DFT (r2SCAN) predicts that Sr<sub>3</sub>Mg<sub>7</sub>Zn<sub>2</sub> [R-3m, no. 166] has a reflection dip wavelength λ<sub>dip</sub> of 460 nm and a R<sub>min</sub> at the reflectivity dip of 62 %.

DFT (r2SCAN) predicts that full-Heusler Co<sub>2</sub>TiSi has a formation energy of -0.7 eV/atom. As measured, it has a formation enthalpy of -245.6 kJ/mol (powder, 298 K, high-temperature direct synthesis calorimetry).

DFT (r2SCAN) gives La<sub>2</sub>Mg<sub>4</sub>RuAg [Amm2, no. 38] a La 5d PDOS at E<sub>F</sub> (states/eV/La atom) of 1.14, a La 4f PDOS at E<sub>F</sub> (states/eV/La atom) of 0.12, a Ru 4d PDOS at E<sub>F</sub> (states/eV/Ru atom) of 0.64 and an Ag 4d PDOS at E<sub>F</sub> (states/eV/Ag atom) of 0.041.

DFT (r2SCAN) gives Ti<sub>4</sub>InC<sub>2</sub>O [P-6m2, no. 187] a calculated electronic band gap of 0.0 eV.

DFT (PBEsol) predicts that Co<sub>3</sub>Ir<sub>4</sub> [I4/mmm, no. 139] has a mean atomic volume of 13 Å^3/atom.

DFT (r2SCAN) predicts that KBa<sub>11</sub>Ru<sub>3</sub>OsH<sub>24</sub>O<sub>3</sub>F [Pm, no. 6] has a theoretical density of 5.50 g/cc, a formation energy with respect to competing phases of 37 meV per atom and an energy of cohesion of 3.64 eV/atom.

r²SCAN+rVV10 gives Rb2Mg2S3 [C2/m] a hole effective mass along [010] of 0.74 mₑ, a hole effective mass perpendicular to the bc plane of 15 mₑ and a c-axis hole mass m<sub>h</sub>,c of 24 mₑ.

r²SCAN+rVV10 gives RbPbSnBr<sub>5</sub> [C2/c, no. 15] an E<sub>hull</sub> of 81 meV per atom, an energy of cohesion of 3.01 eV/atom, a theoretical density of 4.41 g/cc and a DFT+SOC formation energy of -1.123 eV/atom.